First-principles data

- potassium sodium copper oxide (KNa2CuO2) [No. 107]: r²SCAN theoretical smallest direct gap 2.358 eV
- hafnium zirconium molybdenum carbide (HfZrMo2C4) [No. 12]: PET-MAD-S 1.6 (machine-learned potential) bulk modulus 257 GPa
- magnesium tungsten nitride (MgWN2) [No. 194]: r²SCAN bulk modulus 279 GPa
- Rh-Be compound Rh3Be4 [No. 148]: the learned potential PET-MAD, at its own relaxed structure and not DFT's volume in a learned potential, at its own relaxed structure 10.29 Å³ per atom, formation energy in a learned potential, at its own relaxed structures -0.615 eV per atom, energy above rivals in a learned potential, at its own relaxed structures -8 meV per atom
- Sb6O13 [No. 44]: r²SCAN net magnetic moment 0.0 μB/atom
- MgTi2O2(PO4)2 [No. 14]: HSE theoretical band gap 5.1 eV; vs expt.: band gap 3.37 eV (powder, diffuse reflectance)
- Tb-Th-Al compound TbTh2Al6 [No. 191]: r²SCAN formation energy -0.5 eV/atom
- Ca2Pd2H [P4/mmm]: GGA-PBEsol phonon-limited resistivity at 300 K 14 μΩ cm